RbTb2Ag3Te5 (space group Cmcm, orthorhombic) by r2SCAN+rVV10 (remark: 4f levels left out) → calculated lowest direct bandgap 1.32 eV, calculated E_g^SOC 1.00 eV, calculated E_g^dir (with SOC) 1.14 eV
pyrochlore Y2Ti2O7 (space group Fd-3m) by HSE06 hybrid DFT → calculated lowest direct bandgap 4.53 eV, calculated E_g^SOC 4.51 eV
C13H12AgN3S2 (space group P-1, triclinic) by HSE06 hybrid DFT → calculated lowest direct bandgap 3.60 eV, calculated E_g^SOC 3.47 eV
Ba2InAlO5 (space group P63/mmc, hexagonal) by HSE06 hybrid DFT → calculated lowest direct bandgap 3.43 eV, calculated E_g^SOC 3.41 eV
Sr8Sb4OF2 (space group I4/mmm) by HSE06 hybrid DFT → calculated lowest direct bandgap 1.55 eV
Cs2RbAgCl4 (space group Cmcm, orthorhombic) by HSE06 hybrid DFT → calculated lowest direct bandgap 4.57 eV, calculated E_g^SOC 4.54 eV
CuSbS (space group Pnma) by HSE06 hybrid DFT → calculated lowest direct bandgap 0.65 eV, calculated E_g^SOC 0.58 eV, calculated E_g^dir (with SOC) 0.61 eV
Be4SeS3 (space group P-43m) by HSE06 hybrid DFT → calculated lowest direct bandgap 3.55 eV, calculated E_g^SOC 3.48 eV, volumetric mass density 2.93 g/cm³, decomposition energy (negative if stable) 13 meV per atom
Sr4BiSe2I (space group P2/m, monoclinic) by HSE06 hybrid DFT → calculated lowest direct bandgap 0.64 eV, calculated E_g^SOC 0.36 eV, calculated E_g^dir (with SOC) 0.36 eV
LiV3O8 (space group P21/m) by HSE06 hybrid DFT → calculated lowest direct bandgap 3.33 eV, calculated E_g^SOC 2.97 eV
Cs2In3 (space group I4/mmm, tetragonal) by HSE06 hybrid DFT → calculated lowest direct bandgap 0.18 eV, calculated E_g^SOC 0.17 eV, calculated E_g^dir (with SOC) 0.17 eV
ReS2O9Cl (space group P-1, triclinic) by HSE06 hybrid DFT → calculated lowest direct bandgap 4.03 eV, calculated E_g^SOC 3.95 eV, calculated E_g^dir (with SOC) 3.96 eV
Rb2MgPa2Te6 (space group C2/m, monoclinic) by r2SCAN+rVV10 → calculated lowest direct bandgap 0.82 eV, calculated E_g^SOC 0.61 eV
RbPaO2S (space group P4mm, tetragonal) by HSE06 hybrid DFT → calculated lowest direct bandgap 3.43 eV, calculated E_g^SOC 3.02 eV, calculated E_g^dir (with SOC) 3.19 eV
ordered Mg0.5Hg0.5F3 (space group R-3, rhombohedral) by HSE06 hybrid DFT → calculated lowest direct bandgap 2.94 eV, calculated E_g^SOC 2.39 eV
LiFeP2O7 (lithium iron(III) pyrophosphate) (space group C2, monoclinic) by r2SCAN+U → calculated lowest direct bandgap 2.91 eV; vs measured: LiFeP2O7 (P21): optical gap 2.58 eV (single crystal, absorption edge in optical transmission)
GaAlAsP (space group R3m, rhombohedral) by HSE06 hybrid DFT → calculated lowest direct bandgap 2.17 eV, decomposition energy (negative if stable) 18 meV per atom
RbK2TlBr4 (space group P2/m, monoclinic) by r2SCAN+rVV10 → calculated lowest direct bandgap 4.17 eV, calculated E_g^SOC 3.85 eV
ordered Hf0.5Ti0.5S2 (space group P2/m, monoclinic) by r2SCAN+rVV10 → calculated lowest direct bandgap 0.71 eV, calculated E_g^SOC 0.54 eV
NaUI6 (space group C2, monoclinic) by HSE06 hybrid DFT → calculated lowest direct bandgap 1.79 eV
Na4CdUO6 (space group C2/m) by HSE06 hybrid DFT → calculated lowest direct bandgap 3.82 eV, calculated E_g^SOC 3.70 eV, calculated E_g^dir (with SOC) 3.70 eV
CsLi2SeBr (space group I4mm, tetragonal) by HSE06 hybrid DFT → calculated lowest direct bandgap 4.27 eV, calculated E_g^SOC 4.15 eV
Ba3SiI2 (space group Fddd, orthorhombic) by HSE06 hybrid DFT → calculated lowest direct bandgap 0.58 eV, calculated E_g^SOC 0.57 eV, calculated E_g^dir (with SOC) 0.57 eV
Na3LiPa2Se6 (space group C2/m) by HSE06 hybrid DFT → calculated lowest direct bandgap 2.25 eV